DFT results

rhombohedral Al3VO7 [R3m, #160] by SCAN -> calculated direct band gap 3.758 eV
monoclinic ordered Zr0.5Ti0.5Se2Br2 [C2, #5] by HSE06+D3(BJ) -> calculated direct band gap 1.712 eV, hole effective mass (harmonic mean over directions) 1.407 m_0
rhombohedral ordered In0.625Al0.375P0.5Sb0.5 [R3m, #160], +1.6% biaxial strain in the (0001) plane, other dimensions held by HSEsol -> calculated direct band gap 0.178 eV, strain-induced change in total energy 6.465 meV atom⁻¹, average in-plane stress (σxx + σyy)/2 (tensile > 0) 2.272 GPa
rhombohedral COS [R3m, #160], at 4.5 GPa by QSGW -> calculated direct band gap 8.284 eV
bronze-phase TiO2, +0.5% uniaxial strain along [100] by DFT-r2SCAN -> calculated direct band gap 3.383 eV [measured: unstrained TiO2 (anatase, I41/amd): smallest direct gap 3.98 eV (experiment quoted from earlier work)]
cubic Ca6NAsBi2 [Fm-3m, #225] by ωB97X -> calculated direct band gap 4.233 eV
BaTaNO2 [P4/mmm] by GW (G0W0@PBE) -> calculated direct band gap 0.889 eV
trigonal KAg3Se2 [P-3m1, #164] by DFT-HSE06 -> calculated direct band gap 2.798 eV
tetragonal HgPbSe2 [P-4m2, #115], +3% biaxial strain in the (110) plane by M11 -> calculated direct band gap 5.058 eV
MgCN2 [P63/mmc] by DFT-HSE06 -> calculated direct band gap 5.445 eV
monoclinic Tl3TeBr [C2/m, #12], -3% biaxial strain in the (100) plane by DFT-PBEsol -> calculated direct band gap 0.881 eV
monoclinic ordered Sc2Se2.5S0.5 [Pm, #6] by DFT-PBEsol -> calculated direct band gap 0.895 eV
hexagonal CaPdO3 [P6_322, #182] by DD-PBE0 -> calculated direct band gap 3.738 eV
SrCaGe2Se4 [P2/m], -1.2% biaxial strain in the (001) plane by DFT-HSE06 -> calculated direct band gap 2.021 eV
orthorhombic InGa2AsSb2 [Imm2, #44] by HISS -> calculated direct band gap 0.928 eV
spodumene (LiAlSi2O6), (0 0 1) surface plane, 7.4 Å film by HISS -> calculated direct band gap 5.907 eV
In3Al3P5As [Cm] by DFT-HSE06 -> calculated direct band gap 2.245 eV
AuAl3In2Se8 [P-4], on the lattice of AgAl3In2Se8 by evGW0@r2SCAN -> calculated direct band gap 1.819 eV, median optical excitation energy 6.267 eV
Ba4O3 [P-43m], +2.4% biaxial strain in the (111) plane by DFT-HSE06 -> calculated direct band gap 0.682 eV, strain-induced change in total energy 6.159 meV atom⁻¹, average in-plane stress (σxx + σyy)/2 (tensile > 0) 1.265 GPa
trigonal InGeAsS [P3m1, #156] by mBEEF -> calculated direct band gap 1.038 eV
cubic BaZrO3 [Pm-3m, #221] by HISS -> calculated direct band gap 5.818 eV [measured: smallest direct gap 4.89 eV (cubic perovskite, UV-visible transmittance)]
rhombohedral RbK2Cu3P2 [R-3m, #166], +0.75% uniaxial strain along [11-20] by DFT-HSE06 -> calculated direct band gap 2.062 eV, strain-induced change in total energy 0.111 meV atom⁻¹, uniaxial tensile stress (negative in compression) 0.193 GPa
rhombohedral CaMgBiI [R-3m, #166] by GW (G0W0@HSE06) -> calculated direct band gap 2.676 eV
half-Heusler ZrIrSb by DFT-HSE06 -> calculated direct band gap 2.600 eV, hole effective mass (harmonic mean over directions) 0.338 m_0, shear modulus (VRH average) 82.92 GPa, VRH Young's modulus 213.9 GPa, single-crystal elastic constant C11 274.1 GPa, single-crystal elastic constant C12 117.0 GPa [measured: smallest direct gap 1.9 eV (powder, diffuse reflectance)]